Simulation summary

Measurements on CdTe (F-43m) find a highest zone-centre phonon of 141 cm⁻¹ (Raman scattering). With DFT (PBEsol), we obtain for zinc-blende CdTe in F-43m (remark: without LO-TO splitting) a top zone-centre optical mode of 142 cm-1.

Calculations on orthorhombic NaBaFeH7 (sodium barium iron hydride) in Pmn2_1 with DFT (PBEsol) yield an enthalpy of formation of -0.4 eV atom⁻¹.

As measured, ErCuAs2 (P4/nmm) has a volume of 18.30 Å³/atom (293 K, diffraction). With r2SCAN meta-GGA, we obtain for tetragonal ErCuAs2 (erbium copper arsenide) in P4/nmm a cell volume per atom of 18 Å^3/atom.

Calculations on trigonal Sc2Pt2In intermetallic in P3m1 with r2SCAN meta-GGA yield a computed band-gap energy of 0.0 eV.

With r²SCAN+rVV10, we obtain for ZnBeGe2N4 in P-42m a net magnetic moment μ of 0.0 Bohr magnetons per atom.

Calculations on monoclinic Zn2AlSi2N5 in P2_1 with DFT (PBE) yield a density of 4.45 g/cm3, a formation energy ΔE_cp relative to the most competing phases of 20 meV atom⁻¹ and a cohesive energy per atom of 4.98 eV atom⁻¹.

Calculations on TiP-type ZrAs (under biaxial strain of +3.6% in the (0001) plane) with MACE-MPA-0 (machine-learned potential) yield an E_strained − E_unstrained of 24.48 meV atom⁻¹ and a half-trace of the in-plane stress tensor (compression negative) of 5.051 GPa.

When NaSbS2 (C2/c) is measured, the optical gap is 1.73 eV (at room temperature, by diffuse reflectance, on a powder). Calculations on monoclinic NaSbS2 in C2/c with an optimally tuned hybrid with spin-orbit coupling yield a computed band-gap energy of 1.7 eV.